Computed values

| formula | symmetry | method | volume [Å³/atom] | experiment |
|---|---|---|---|---|
| AuAlGa | F-43m, #216 | DFT-PBEsol | 18.2 | - |
| Ag | Fm-3m | SevenNet-0 (machine-learned potential) | 18.1 | volume 16.87 Å³/atom (diffraction) |
| Li2CuAlSi2 | P-4m2, #115 | DFT-r2SCAN | 16.0 | - |
| LiScRuSn | F-43m, #216 | DFT-PBE | 17.0 | - |
| LiBe3BO5 | P1, #1 | DFT-r2SCAN | 7.0 | - |
| RhReSb2Te2 | P21, #4 | DFT-r2SCAN | 23.0 | - |
| SrYS2 | R-3m, #166 | DFT-r2SCAN | 23.8 | - |
| Ag3Ir(CN)6 | P-31m | DFT-r2SCAN | 18.8 | - |